{"compound": "triclinic Sb2Se5Sn", "space_group": "P1", "method": "HSE06", "theoretical band gap energy E_g of the free-standing monolayer [eV]": 2.31}
{"compound": "tetragonal AsCu3S4", "space_group": "I-42m", "system": "Sn_{S} center, 1/16 substitution", "method": "r2SCAN", "energy of substitution [eV]": 1.5}
{"compound": "trigonal As2BaO8Zr", "space_group": "P-3", "method": "HSE06", "crystallographic density D_x [g/cc]": 4.332, "average nearest-neighbor distance [Å]": 1.814, "a-axis lattice constant [Å]": 5.409, "unit-cell parameter c [Å]": 7.661, "average Zr-site bond length (6 nearest neighbors) [Å]": 2.066}
{"compound": "orthorhombic Ba3O7Ti2", "space_group": "Fmm2", "method": "r2SCAN", "remark": "signs depend on the cell's orientation", "e15 [C/m2]": -3.71, "e24 [C/m2]": -0.13, "e31 [C/m2]": -2.46, "e32 [C/m2]": -0.32, "e33 [C/m2]": -3.62}
{"compound": "hexagonal Ir2NiSc3Sn3", "space_group": "P-62m", "method": "r2SCAN", "unscreened free-electron (Drude) plasma energy [eV]": 2.68, "lowest principal unscreened plasma frequency [eV]": 1.83, "ħω of the lowest plasmon [eV]": 16.13, "solar absorptance α_s (opaque) [%]": 47, "fraction of daylight transmitted by a 10-nm-thick film [%]": 25, "hyperbolic bandwidth [eV]": 0.00}
{"compound": "tetragonal Au2Sc2Y", "space_group": "P4/mbm", "method": "r2SCAN", "unscreened free-electron (Drude) plasma energy [eV]": 2.49, "lowest principal unscreened plasma frequency [eV]": 2.26, "ħω of the lowest plasmon [eV]": 11.32, "−ε′/ε″ (633 nm)": 0.53, "solar absorptance α_s (opaque) [%]": 39, "fraction of daylight transmitted by a 10-nm-thick film [%]": 35}
{"compound": "orthorhombic Cu5Si2Sr", "space_group": "Immm", "method": "r2SCAN", "mean Bader charge on strontium atoms [e]": 1.37, "mean Bader charge on copper atoms [e]": -0.19, "mean Bader charge on silicon atoms [e]": -0.20}
{"compound": "triclinic C22H40N6NiO2", "space_group": "P-1", "method": "r2SCAN+rVV10", "μ_Ni [μB]": 1.60}
{"compound": "trigonal GdO6PtSb", "space_group": "P312", "system": "Sb-121 Mossbauer data", "method": "r2SCAN", "Sb isomer shift δ (vs. InSb) [mm/s]": 6.95, "signed quadrupole coupling constant (QCC) of Sb [mm/s]": -2.71, "electric field gradient V_zz at Sb [×10²¹ V/m²]": 6.18, "asymmetry parameter of the electric field gradient at Sb": 0.00}
{"compound": "rhombohedral BaCoSi2", "space_group": "R-3m", "method": "r2SCAN", "d_NN(Co–Si) [Å]": 2.34, "d_NN(Ba–Si) [Å]": 3.35}
{"compound": "orthorhombic Ge2Ru2Sr", "space_group": "Fddd", "method": "r2SCAN", "ε_2 at 0.5 eV excluding the intraband (Drude) term": 38, "ε_2 at 0.75 eV excluding the intraband (Drude) term": 26, "ε_2 at 1 eV excluding the intraband (Drude) term": 24, "ε_2 at 1.25 eV excluding the intraband (Drude) term": 20, "ε_2 at 1.5 eV excluding the intraband (Drude) term": 16, "ε_2 at 2 eV excluding the intraband (Drude) term": 14}
{"compound": "BaY2Zn3", "space_group": "P4/mmm", "system": "neutral Zn vacancy, site 2h at 0.5 0.5 0.21, Zn-rich", "method": "r2SCAN", "defect formation enthalpy ΔH_f [eV]": 0.9}
{"compound": "triclinic C2H6PONSCl2", "space_group": "P-1", "measured": "volume = 13.27 Å³/atom (143 K, diffraction)", "method": "r2SCAN+rVV10", "V/N [Å3/atom]": 13}
{"compound": "enargite-type Cu3PS4", "system": "electrons in the conduction band", "method": "HSE06 + spin-orbit coupling", "Seebeck coefficient at 300 K and a carrier concentration of 1e+18 cm⁻³ [μV K⁻¹]": -595, "Seebeck coefficient at 300 K and a carrier concentration of 1e+19 cm⁻³ [μV K⁻¹]": -398, "Seebeck coefficient at 300 K and a carrier concentration of 1e+20 cm⁻³ [μV K⁻¹]": -217, "Seebeck coefficient at 300 K and a carrier concentration of 1e+21 cm⁻³ [μV K⁻¹]": -68}
{"compound": "cubic In4S4Sn", "space_group": "Pa-3", "measured": "In4S4Sn (cubic): density = 4.981 g/cm³ (calculated from X-ray cell)", "method": "r2SCAN+rVV10", "shear modulus μ [GPa]": 17.7, "modulus of elasticity [GPa]": 45.0, "Poisson ratio (ν)": 0.27, "crystallographic density D_x [g/cc]": 4.90, "hydrostatic bulk modulus [GPa]": 32.9, "universal anisotropic index": 0.43}
{"compound": "ZnTiO3", "space_group": "P-1", "measured": "ZnTiO3 (R-3): band gap = 3.1 eV", "method": "BEEF-vdW", "theoretical minimum direct band gap [eV]": 3.230}
{"compound": "tetragonal AgAsCu2S4 (110)", "space_group": "I-42m", "system": "AgAsS2 termination above S, from the bulk band edges", "method": "HSE06", "surface ionisation energy [eV]": 6.2}
{"compound": "tetragonal PbTiO3", "space_group": "P4mm", "system": "neutral Pb vacancy, Pb-rich", "method": "r2SCAN", "energy of formation with atoms fixed at their unrelaxed positions [eV]": 5.17, "change in net magnetisation [μB]": 0.0}
{"compound": "amorphous Zn64Sn36 oxide", "method": "r2SCAN with HSE06's shift", "remark": "a learned potential made the glass", "optical constant n at 633 nm": 2.105}
{"compound": "HfZr2Zn", "space_group": "P4/mmm", "method": "r2SCAN", "unscreened free-electron (Drude) plasma energy [eV]": 4.22, "lowest principal unscreened plasma frequency [eV]": 3.23, "ħω of the lowest plasmon [eV]": 16.20, "−ε′/ε″ (633 nm)": 0.34, "solar absorptance α_s (opaque) [%]": 41, "fraction of daylight transmitted by a 10-nm-thick film [%]": 26}
{"compound": "monoclinic Ag2Br4Sr", "space_group": "C2/m", "method": "r2SCAN", "r²SCAN bandgap excluding SOC [eV]": 2.66}
{"compound": "hexagonal GaK6Na3Sb4", "space_group": "P63/mmc", "system": "Mn_{Ga} center, growth conditions giving the lowest defect formation energy", "method": "r2SCAN+rVV10 with HSE06 band edges", "charge-state -2 formation energy (E_F at the VB maximum) [eV]": 2.67, "charge-state -3 formation energy (E_F at the VB maximum) [eV]": 4.23}
{"compound": "monoclinic Mg3O16V8Zn", "space_group": "C2", "method": "r2SCAN+U", "√⟨u²⟩ per Cartesian component for Mg at 0 K [Å]": 0.048, "√⟨u²⟩ per Cartesian component for Zn at 0 K [Å]": 0.040, "√⟨u²⟩ per Cartesian component for V at 0 K [Å]": 0.038, "√⟨u²⟩ per Cartesian component for O at 0 K [Å]": 0.052}
{"compound": "YSe(100)/ZnGeAs2(100)", "method": "r2SCAN+rVV10", "remark": "this method failed a lab check: work of separation", "work per unit area to separate the interface into two free surfaces [J/m2]": 1.29}
{"compound": "orthorhombic CaPSbSrZn", "space_group": "Cmc21", "system": "hole carriers", "method": "HSE06 + spin-orbit coupling", "Seebeck coefficient at 300 K and a carrier concentration of 1e+18 cm⁻³ [μV K⁻¹]": 340, "Seebeck coefficient at 300 K and a carrier concentration of 1e+19 cm⁻³ [μV K⁻¹]": 156, "Seebeck coefficient at 300 K and a carrier concentration of 1e+20 cm⁻³ [μV K⁻¹]": 47}
{"compound": "tetragonal Ca4OPSb", "space_group": "I4mm", "method": "HSE06", "high-frequency dielectric constant": 6.76, "index of refraction (n)": 2.60, "optical anisotropy Δn": 0.062, "electronic zero-frequency reflectivity R(0)": 0.198, "α_el [Å³ per formula unit]": 26.2}
{"compound": "orthorhombic CrInMnSe3", "space_group": "Cmcm", "method": "r2SCAN", "μ_Mn [μB]": 3.99, "μ_In [μB]": 0.03, "μ_Cr [μB]": -3.07}
{"compound": "monoclinic AgAsCO", "space_group": "P21/m", "method": "r2SCAN", "m_e* [m_0]": 0.60}
{"compound": "RhIrZn6", "space_group": "Pmm2", "method": "r2SCAN", "minimum Zn–Zn interatomic distance [Å]": 2.58, "d_NN(Ir–Zn) [Å]": 2.60, "d_NN(Rh–Zn) [Å]": 2.61}
{"compound": "Ge6H12N3OP", "space_group": "R3m", "method": "MS1", "remark": "doubtful: it includes the strain energy of another functional's geometry", "E_f [eV atom⁻¹]": -0.1}
{"compound": "monoclinic Ba4Ca2Sr3", "space_group": "C2/m", "method": "r2SCAN", "V/N [Å3/atom]": 58}
{"compound": "NaAlSbH", "space_group": "P63mc", "system": "on the lattice of NaAlAsH", "method": "PBEsol", "remark": "without LO-TO splitting", "highest phonon wavenumber at q = 0 (without LO–TO splitting) [1/cm]": 1663}